First-principles data

Compound, Symmetry, System, Method, Remark, Result, measured
trigonal In2CuNiPd, #156, "neutral nickel monovacancy, supercell size: 30 atoms", DFT (r2SCAN), -, mean outward relaxation of the nearest neighbours around the defect -0.028 Å; greatest distance moved by any host atom 0.165 Å, -
CaBiO(PO4), P-1, at 300 K, DFT (r2SCAN), -, heat-carrier mean free path (median) 25 nm; κ-weighted median phonon speed 2.4 km/s; median relaxation time of heat-carrying phonons 8.9 ps, -
Tl4ScBr7, C2/m, -, r2SCAN+rVV10, -, me* 3.10 m_e, -
rhombohedral AlLaP2O6, #166, at p = 10 GPa, mTASK, doubtful, me* 6.90 m_e, -
Ba4Ge3S9Cl2, P63, -, revPBE+D3, -, cell volume per atom 27 Å³/atom, "volume 27.96 Å³/atom (293 K, diffraction)"
cubic ZnNa6Br8, #225, -, hybrid DFT (HSE06), -, theoretical E_gap 4.8 eV, -
orthorhombic BiLuO3, #62, lutetium-site nickel, r2SCAN with HSE06 band edges, -, "zero-phonon line for hole capture in charge state -3 2.52 eV; lattice reorganization energy λ (h⁺ capture, initial q = -3) 1.24 eV; mean phonon energy of the q → q + 1 hole-capture transition with q = -3 31 meV; HR factor S, lower limit (h⁺ capture, charge state -3) 39.4; luminescence band maximum for radiative capture of a hole by the defect with charge -3 1.28 eV", -
tetragonal Sn2PdNiLa, #129, -, DFT (r2SCAN), -, shear modulus μ 32.0 GPa; modulus of elasticity in tension 86.8 GPa; Poisson coefficient 0.36; volumetric mass density 8.43 g/cm3; B 101 GPa, -
orthorhombic SrO2 (strontium dioxide), #63, -, DFT (PBEsol), -, lowest optical phonon frequency at Γ (imaginary shown as negative) 105.1 1/cm, -
tetragonal Ag3PdTi8, #123, -, DFT (r2SCAN), -, electric field gradient Vzz at Pd -3.94 ×10²¹ V/m²; ηQ(Pd) 0.00; magnitude of CQ(Pd) 62.9 MHz; highest Pd NQR frequency 18.9 MHz, -
orthorhombic Cu3La4Si, #25, -, DFT (r2SCAN), -, occupation n_5d per La atom 2.3; La 5d-band center vs. EF (occupied states) -1.61 eV; occupation n_4f per La atom 0.1; La 4f-band center vs. EF (occupied states) -1.34 eV; occupation n_3d per Cu atom 9.7; Cu 3d-band center vs. EF (occupied states) -3.23 eV, -
orthorhombic MnMg2O4, #65, for T = 600 K, r2SCAN+U, -, cubic force at classical thermal amplitudes (% of harmonic) 19; percentage of the inverse lifetime of heat-carrying phonons due to four-phonon collisions 9; off-diagonal contribution to lattice thermal conductivity in percent 5, -